With HSE06+D3(BJ), we obtain for trigonal selenium (-3% biaxial (0001) strain at constant perpendicular cell length) a calculated E_g of 1.5 eV. As measured, unstrained Se (hexagonal selenium, P3121) has a band gap of 1.8 eV (quoted experimental value). With LAK, we obtain for ScAgPtZn (F-43m) (keeping the ScRhPtZn lattice) an electronic DOS in a window of about ±0.2 eV centered on the Fermi energy of 0.466 states/eV per atom and an average Fermi velocity of 6.760 10⁵ m/s. Calculations on CeRhNiSnSb (P4/nmm) with r²SCAN (remark: doubtful: the cell isn't fully relaxed) yield a magnetization M of 0.3 μB per atom. With r²SCAN, we obtain for LaIn2Pb (P4/mmm) a zz component of the La electric-field-gradient tensor in its principal axis system of 0.70 ×10²¹ V/m², an EFG asymmetry parameter η at the La site of 0.00, a La NQCC (absolute value) of 3.51 MHz, a highest nuclear quadrupole resonance frequency of lanthanum of 0.752 MHz, a zz component of the In electric-field-gradient tensor in its principal axis system of 9.57 ×10²¹ V/m² and an EFG asymmetry parameter η at the In site of 0.36. Calculations on Ca4Ag3Ga (P4/mmm) with r²SCAN yield an unscreened free-electron (Drude) plasma energy of 5.46 eV, a minimum unscreened ħω_p over polarizations of 4.71 eV, a ħω of the lowest plasmon of 10.48 eV, a −ε_1/ε_2 at 633 nm of 1.2, an absorptance averaged over the solar spectrum in the opaque limit of 29 % and a T_vis of a 10 nm film of 50 %. With r2SCAN with HSE06 band edges, we obtain for Ti on Ta's site in Sr2InTaO6 (I4/m) (remark: further charges may be stable; The perfect crystal gains by a distortion that a defect or a carrier set off in another calculation, so it is probably unstable at 0 K, and these numbers are for the undistorted form) a trap level E_t − E_v (0/−) of 1.19 eV, a trap depth E_c − E_t (0/−) of 4.71 eV, a trap level E_t − E_v (−/2−) of 5.42 eV and a trap depth E_c − E_t (−/2−) of 0.48 eV. Calculations on InPS4 (I-4) with PBE0 yield a lattice parameter a of 5.770 Å and a c-axis length of 9.116 Å. In the lab, InPS4 (I-4) shows a = 5.6 Å (tetragonal). With r2SCAN + spin-orbit coupling, we obtain for conduction-band electrons in BiGa2O2(AsO4) (C2/c) a S (300 K, doping 1e+18 cm⁻³) of -431 μV K⁻¹, a S (300 K, doping 1e+19 cm⁻³) of -239 μV K⁻¹, a S (300 K, doping 1e+20 cm⁻³) of -84 μV K⁻¹ and a S (300 K, doping 1e+21 cm⁻³) of -19 μV K⁻¹. Calculations on CdBeS2 (I-42d) with HSE yield a calculated direct gap E_g^dir of 3.53 eV and a calculated band gap including spin-orbit coupling of 3.51 eV. With TM, we obtain for V3CoGaTe8 (R3m) (remark: doubtful: the cell's symmetry or starting geometry may have kept it from a lower structure) a magnetization M of 0.4 μB per atom. With r²SCAN, we obtain for Y2Ni4GaSn3 (P-4m2) an average volume of yttrium atoms by Bader partitioning of 16.3 Å³, an average volume of nickel atoms by Bader partitioning of 16.5 Å³, an average volume of gallium atoms by Bader partitioning of 17.1 Å³ and an average volume of tin atoms by Bader partitioning of 22.4 Å³. Calculations on BaYBS4 (P21/m) with r²SCAN (remark: elastically unstable) yield a ρ_calc of 3.90 g/cm³. With r2SCAN+rVV10, we obtain for Y4AsTeSe2 (P2/m) an occupied Te 5s band centre relative to E_F of -12.91 eV, a number of electrons in occupied 5p states per Te atom of 4.5, an occupied Te 5p band centre relative to E_F of -4.50 eV, a number of electrons in occupied 4p states per Se atom of 4.6 and an occupied Se 4p band centre relative to E_F of -5.11 eV. Calculations on CrPaTe4 (C2/m) with r2SCAN+rVV10 yield an energy above hull (E_hull) of 53 meV/atom, an E_coh per atom of 4.13 eV atom⁻¹, a ρ_calc of 6.81 g/cm³ and a DFT+SOC formation energy of -0.709 eV atom⁻¹. With HSE06+BSE, we obtain for Mg2Zn3O5 (I4/mmm) (+2% (001) biaxial strain) a 589 nm refractive index with excitonic contributions included of 2.036. With MS0, we obtain for In3B2As5 (Imm2) a cell volume per atom of 22 A^3/atom. Calculations on the carbon interstitial in glassy TiO2 (mean value for the sites sampled) with HSE (remark: this method failed its lab check; a learned potential made the glass; only 1 of 6 sites gave a value) yield a defect U_eff, charge state +3 of -1.66 eV. With r²SCAN, we obtain for beta-niobium oxynitride (for T = 600 K) a lattice heat conductivity of 9.2 W m⁻¹ K⁻¹, a lattice contribution to thermal conductivity in the isotopically pure limit of 9.2 W m⁻¹ K⁻¹, a polycrystalline lattice thermal conductivity (100 nm grain size) of 7.0 W m⁻¹ K⁻¹, a phonon thermal diffusivity of 2.6 mm²/s, a C_V per unit volume of 3.50 MJ/(m³ K) and a heat-capacity-weighted anharmonic linewidth (% of frequency) of 2.4. Calculations on MgPtZn3 (Cmcm) with r²SCAN yield a number of electrons in occupied 5d states per Pt atom of 9.4, an occupied Pt 5d band centre relative to E_F of -3.65 eV, a number of electrons in occupied 3d states per Zn atom of 10 and an occupied Zn 3d band centre relative to E_F of -7.65 eV. Calculations on Y6MnBi2 (P-62m) with r2SCAN+rVV10 yield a modulus of rigidity of 35.7 GPa, a Young's modulus of 88.5 GPa, a Poisson's ratio of 0.24, a ρ_calc of 6.44 g/cm³, a bulk modulus of 55.9 GPa and a universal anisotropy factor A_U of 0.28. Calculations on MnRh2Al3 (P4/mmm) (+2% biaxial strain in the (110) plane) with GGA-PBEsol yield an electronic DOS in a window of about ±0.2 eV centered on the Fermi energy of 0.469 states/eV per atom, an electron spin polarization in an energy window around E_F of -39.07 %, a largest on-site spin moment of 1.892 μ_B, a strain-induced change in total energy of 9.901 meV/atom and an avg. in-plane stress (+ = tension) of 5.952 GPa. Calculations on Nb6InSn (Pm-3) with r²SCAN yield a bulk modulus K of 166 GPa. Calculations on Hf3NiPd3As4 (Pm) with r²SCAN yield an average net Bader charge per Hf atom of 1.73 e, an average net Bader charge per Ni atom of -0.17 e, an average net Bader charge per Pd atom of -0.48 e and an average net Bader charge per As atom of -0.89 e. Calculations on a neutral selenium-on-tellurium antisite (site 2 of 5) in Be2Zn4SeTe5 (Cm) (36-site supercell, all Δμ = 0 relative to the elemental phases) with LDA (remark: doubtful: it includes the strain energy of another functional's geometry) yield an E_f of -0.4 eV. Calculations on rhombohedral SbI3 (R-3) with r2SCAN+rVV10 shifted to the HSE06 gap yield a calculated onset energy in excess of the band gap E_g of 0.01 eV, a lowest photon energy with direct absorption coefficient α_dir ≥ 10 μm⁻¹ of 2.68 eV, a direct absorption coefficient at 589 nm of 0.00 per μm and an ideal solar conversion efficiency of a 0.5 micron thick PV cell without phonon-assisted absorption of 10.2 %. With r2SCAN+U+rVV10 shifted to the HSE06 gap, we obtain for VMoO5 (P4/n) an ordinary refractive index at 589 nm of 2.27 and a refractive index along the c axis at 589 nm of 2.33. With PET-OMAD-S+D3(BJ) (machine-learned potential), we obtain for C8H12N4 (P-1) (at 0.5 gigapascals) a cell volume per atom of 9 A^3/atom. As measured, C8H12N4 (P-1) at ambient pressure has a volume of 9.86 Å³/atom (183 K, diffraction). Calculations on CoV2S4 (C2/m) with r²SCAN yield an elastic modulus c44 of 74.2 GPa, an elastic modulus c55 of 61.1 GPa, an elastic modulus c66 of 39.4 GPa, an elastic modulus c15 of -11.1 GPa, an elastic modulus c25 of 4.8 GPa and an elastic modulus c35 of -5.9 GPa. Calculations on Sr2CaPd8Pt (R-3m) with r²SCAN yield an elastic modulus c11 of 168 GPa, an elastic modulus c12 of 86.4 GPa, an elastic modulus c13 of 79.9 GPa, an elastic modulus c33 of 185 GPa, an elastic modulus c44 of 36.1 GPa and an elastic modulus c14 of 6.0 GPa. With GGA-PBEsol, we obtain for zinc blende aluminum phosphide (+4.5% shear deformation between [110] and [001]) a wavenumber of the lowest-lying optical phonon at the Brillouin zone centre (negative if imaginary) of 428.2 cm^-1, a ⟨ε_∞⟩ of 8.360 and a polarization-averaged long-wavelength refractive index of 2.891. When unstrained AlP (F-43m) is measured, the electronic permittivity is 7.54. When unstrained AlP (zincblende, F-43m) is measured, the refractive index is 3 (298 K). Calculations on Zr2Au3 (P4/nmm) with r²SCAN yield a wavenumber of the lowest-lying optical phonon at the Brillouin zone centre (negative if imaginary) of 40.44 cm^-1. Calculations on Pb2CuO2Cl2 (I4/mmm) with r2SCAN+U+rVV10 yield a minimum copper–oxygen bond distance d_min of 1.99 Å, a minimum lead–oxygen bond distance d_min of 2.61 Å and a minimum copper–chlorine bond distance d_min of 2.85 Å.